{"compound": "Br₂Cl₄Cs₂Te", "space_group": "I4/mmm, tetragonal", "method": "hybrid DFT (HSE06)", "atomic volume [Å3/atom]": 36.2}
{"compound": "C₁₀H₈BrS₈", "space_group": "C2/c, monoclinic", "method": "r²SCAN+rVV10", "atomic volume [Å3/atom]": 13.9}
{"compound": "GaPt₆Ta", "space_group": "P4/mmm, tetragonal", "method": "PET-OMat-S (machine-learned potential)", "atomic volume [Å3/atom]": 15.7}
{"compound": "Al₅CoNiRu₃", "space_group": "P4mm, tetragonal", "system": "P = 8 GPa", "method": "DFT (r2SCAN)", "atomic volume [Å3/atom]": 12.2}
{"compound": "LiNaNiO₂Rb", "space_group": "I4̄m2, tetragonal", "method": "DFT-PBEsol", "atomic volume [Å3/atom]": 15.2}
{"compound": "Au₂V₃", "space_group": "I4/mmm, tetragonal", "method": "DFT (r2SCAN)", "atomic volume [Å3/atom]": 14.8}
{"compound": "CdO", "space_group": "Pm-3n", "method": "DFT (LDA)", "atomic volume [Å3/atom]": 19.4, "measured": "CdO (Fm-3m): volume 12.94 Å³/atom (diffraction)"}
{"compound": "CeCu₂Si₂", "space_group": "I4/mmm, tetragonal", "method": "hybrid DFT (HSE06)", "atomic volume [Å3/atom]": 16.1, "measured": "volume 16.59 Å³/atom (198 K, diffraction)"}
{"compound": "Bi₄LiNb₃O₁₄", "space_group": "C2/c, monoclinic", "method": "DFT (r2SCAN)", "atomic volume [Å3/atom]": 13.7, "measured": "volume 13.56 Å³/atom (293 K, diffraction)"}
{"compound": "CrCs₂O₄Rb", "space_group": "C2, monoclinic", "method": "r²SCAN+U", "atomic volume [Å3/atom]": 22.9}
{"compound": "Ag₂Al₂SSe₂Te", "space_group": "P1, triclinic", "system": "P = 2 GPa", "method": "mBEEF", "atomic volume [Å3/atom]": 24.4}
{"compound": "K4PaU3O12", "space_group": "Im-3m", "method": "r²SCAN+U", "atomic volume [Å3/atom]": 16.1}
{"compound": "ordered Hf₀.₂₅Ti₀.₇₅", "space_group": "P4/mmm, tetragonal", "method": "PET-OMAD-S (machine-learned potential)", "atomic volume [Å3/atom]": 17.9}
{"compound": "Ca3Ga", "space_group": "P4/mmm", "method": "PET-OMat-S (machine-learned potential)", "atomic volume [Å3/atom]": 33.3}
{"compound": "HfO₇Sr₂Ta₃", "space_group": "I4mm, tetragonal", "method": "DFT (r2SCAN)", "atomic volume [Å3/atom]": 14.0}
{"compound": "AlAuS₂", "space_group": "C2, monoclinic", "method": "DFT-PBEsol", "atomic volume [Å3/atom]": 21.5}
{"compound": "CuHgSCl", "space_group": "Pbam", "method": "r²SCAN+rVV10", "atomic volume [Å3/atom]": 21.9, "measured": "volume 22.36 Å³/atom (diffraction)"}
{"compound": "Sc5TiN6", "space_group": "C2/m", "method": "DFT (r2SCAN)", "atomic volume [Å3/atom]": 11.0}
{"compound": "AgPd₄Y", "space_group": "F4̄3m, cubic", "method": "PET-OMat-S (machine-learned potential)", "atomic volume [Å3/atom]": 17.9}
{"compound": "HfN₅OTaTh₂", "space_group": "Pc, monoclinic", "method": "DFT (r2SCAN)", "atomic volume [Å3/atom]": 13.5}
{"compound": "KAuGeS3", "space_group": "P21/c", "method": "r²SCAN+rVV10", "atomic volume [Å3/atom]": 24.8, "measured": "volume 25.17 Å³/atom (diffraction)"}
{"compound": "CHf₃N₃Ti", "space_group": "P4mm, tetragonal", "method": "PET-OMAD-S (machine-learned potential)", "atomic volume [Å3/atom]": 11.2}
{"compound": "tetragonal rutile O₂V", "system": "P = 2.5 GPa", "method": "DFT (LDA)", "remark": "doubtful", "atomic volume [Å3/atom]": 9.3, "measured": "O2V (P42/mnm) at ambient pressure: volume 9.77 Å³/atom (diffraction)"}
{"compound": "CaGa₂Rh₂", "space_group": "I4/mmm, tetragonal", "method": "DFT (r2SCAN)", "atomic volume [Å3/atom]": 18.1}
{"compound": "CdGaSSb", "space_group": "R3m, rhombohedral", "method": "DFT (r2SCAN)", "atomic volume [Å3/atom]": 27.2}
{"compound": "NiO₇P₂", "space_group": "P2₁, monoclinic", "method": "r²SCAN+U", "atomic volume [Å3/atom]": 11.3}
{"compound": "Cu₂InPd₈", "space_group": "C2/m, monoclinic", "method": "DFT (r2SCAN)", "atomic volume [Å3/atom]": 14.7}
{"compound": "Ca2FeCo3Si2P2", "space_group": "C2", "system": "-1.2% biaxial strain in the (001) plane", "method": "DFT (r2SCAN)", "atomic volume [Å3/atom]": 14.0}
{"compound": "In₂NTi₆", "space_group": "P4/mmm, tetragonal", "method": "DFT (r2SCAN)", "atomic volume [Å3/atom]": 16.1}
{"compound": "Co₆MoNb", "space_group": "P6̄m2, hexagonal", "method": "DFT (r2SCAN)", "atomic volume [Å3/atom]": 11.5}
{"compound": "HgPbS₂", "space_group": "Pmc2₁, orthorhombic", "method": "r²SCAN+rVV10", "atomic volume [Å3/atom]": 28.9}
{"compound": "KP₂ScSe₇", "space_group": "C2, monoclinic", "method": "r²SCAN+rVV10", "atomic volume [Å3/atom]": 28.5}